r2SCAN+SOC run on (10-10) ZrNiAl-type ScRuSi surface, 5.9 Å film finished: electronic DOS in a window of about ±0.2 eV centered on the Fermi energy = 0.761 states/eV per atom
DFT (PBEsol) run on MnPt₂Al (space group Cmmm, No. 65), +2% biaxial strain in the (010) plane (remark: not the ground state) finished: electronic DOS in a window of about ±0.2 eV centered on the Fermi energy = 0.479 states/eV per atom, average vF = 4.492 10⁵ m/s, spin polarisation near the Fermi level = -10.54 %, largest atomic spin magnetic moment = 3.689 Bohr magnetons, μ_orb of the most magnetic element = 0.041 Bohr magnetons, strain energy Es = 7.490 meV/atom
hybrid DFT (HSE06) run on MgZn₄ (space group I4/m, No. 87) finished: electronic DOS in a window of about ±0.2 eV centered on the Fermi energy = 0.268 states/eV per atom
GAM run on MoPt4 (space group I4/m) finished: electronic DOS in a window of about ±0.2 eV centered on the Fermi energy = 0.917 states/eV per atom
TASK run on Ti4SiGe3 (space group Cm), on the lattice of Sn4SiGe3 finished: electronic DOS in a window of about ±0.2 eV centered on the Fermi energy = 0.559 states/eV per atom, spin polarisation near the Fermi level = 29.41 %, largest atomic spin magnetic moment = 1.163 Bohr magnetons
HSE12s run on Ta₃Sn (space group Pm-3n, No. 223), -3.6% biaxial strain in the (001) plane, other dimensions held finished: electronic DOS in a window of about ±0.2 eV centered on the Fermi energy = 0.798 states/eV per atom, strain energy Es = 78.26 meV/atom, average in-plane normal stress (+ tensile, − compressive) = -20.27 GPa
PBEsol+SOC run on SmMn2Sn2 (space group I4/mmm), on the lattice of SmMn2Ge2 finished: electronic DOS in a window of about ±0.2 eV centered on the Fermi energy = 2.153 states/eV per atom, largest atomic spin magnetic moment = 5.230 Bohr magnetons, maximum absolute site-resolved orbital moment m_orb = 1.857 Bohr magnetons
MS2 run on Hf₄ZrRh (space group P4/mmm, No. 123), -1% uniaxial strain along [001] finished: electronic DOS in a window of about ±0.2 eV centered on the Fermi energy = 1.020 states/eV per atom
DFT (r2SCAN) run on Sc₂PtCu₂ (space group I4/mmm, No. 139), -0.8% uniaxial strain along [110] finished: electronic DOS in a window of about ±0.2 eV centered on the Fermi energy = 0.358 states/eV per atom, strain energy Es = 0.595 meV/atom, σ_uniaxial (tensile > 0) = -1.464 GPa
HLE17 run on LaRuZn (space group P-62m) finished: electronic DOS in a window of about ±0.2 eV centered on the Fermi energy = 0.659 states/eV per atom
r2SCAN+D3(BJ) run on Si₄GeC₃ (space group P-43m, No. 215), +1.6% biaxial strain in the (001) plane, other dimensions held finished: electronic DOS in a window of about ±0.2 eV centered on the Fermi energy = 0.113 states/eV per atom, strain energy Es = 7.661 meV/atom, average in-plane normal stress (+ tensile, − compressive) = 5.972 GPa
DFT-LDA run on SrMg₂Si₂ (space group I4/mmm, No. 139), on the lattice of BaMg2Si2 finished: electronic DOS in a window of about ±0.2 eV centered on the Fermi energy = 0.279 states/eV per atom
BEEF-vdW run on Hf₄InB₂P (space group P-6m2, No. 187) finished: electronic DOS in a window of about ±0.2 eV centered on the Fermi energy = 0.518 states/eV per atom
rVV10 run on 1T-hafnium ditelluride (space group P-3m1, No. 164) finished: electronic DOS in a window of about ±0.2 eV centered on the Fermi energy = 0.262 states/eV per atom, average vF = 3.851 10⁵ m/s
r2SCAN+rVV10 run on Sc₂AuAg₃ (space group P4mm, No. 99) finished: electronic DOS in a window of about ±0.2 eV centered on the Fermi energy = 0.361 states/eV per atom
GAM run on Hf₅C₄N (space group Immm, No. 71) finished: electronic DOS in a window of about ±0.2 eV centered on the Fermi energy = 0.152 states/eV per atom
DFT (r2SCAN) run on Ti4CoAu3 (space group P4/mmm) finished: electronic DOS in a window of about ±0.2 eV centered on the Fermi energy = 0.769 states/eV per atom, spin polarisation near the Fermi level = 32.54 %, largest atomic spin magnetic moment = 1.476 Bohr magnetons
hybrid DFT (HSE06) run on tantalum diboride (TaB₂) (space group R-3m, No. 166) finished: electronic DOS in a window of about ±0.2 eV centered on the Fermi energy = 0.092 states/eV per atom
SOGGA run on Sc₄AgZn₂In (space group R-3m, No. 166) finished: electronic DOS in a window of about ±0.2 eV centered on the Fermi energy = 0.858 states/eV per atom
DFT (PBEsol) run on Ti₂Co₄IrPt (space group P4/mmm, No. 123) finished: electronic DOS in a window of about ±0.2 eV centered on the Fermi energy = 1.026 states/eV per atom
DFT (r2SCAN) run on Ba₂IrZnS₆ (space group Fm-3m, No. 225) finished: electronic DOS in a window of about ±0.2 eV centered on the Fermi energy = 1.257 states/eV per atom, isotropic shear modulus μ (Hill approximation) = 16.58 GPa, VRH Young's modulus = 46.18 GPa, elastic modulus C11 = 93.85 GPa, elastic modulus C12 = 60.45 GPa, elastic modulus C44 = 16.50 GPa
DFT-LDA run on B8 aluminum phosphide, -0.75% biaxial strain in the (11-20) plane finished: electronic DOS in a window of about ±0.2 eV centered on the Fermi energy = 0.159 states/eV per atom, average vF = 6.424 10⁵ m/s
DFT (r2SCAN) run on YbMn2Ge2 (space group I4/mmm) (remark: not the ground state; 4f moments left out) finished: electronic DOS in a window of about ±0.2 eV centered on the Fermi energy = 0.396 states/eV per atom, spin polarisation near the Fermi level = 2.70 %, largest atomic spin magnetic moment = 3.836 Bohr magnetons; vs observed: ordered moment 3.03 μB (for Mn, at 10 K, by neutron diffraction, on a powder)
hybrid DFT (HSE06) run on CoPdNi₄ (space group Cmmm, No. 65), +2.25% biaxial strain in the (001) plane (remark: doubtful: it relaxed to a cell whose proportions differ from the given one's by over 8%) finished: electronic DOS in a window of about ±0.2 eV centered on the Fermi energy = 0.395 states/eV per atom, spin polarisation near the Fermi level = -44.75 %, largest atomic spin magnetic moment = 2.222 Bohr magnetons, average in-plane normal stress (+ tensile, − compressive) = 0.785 GPa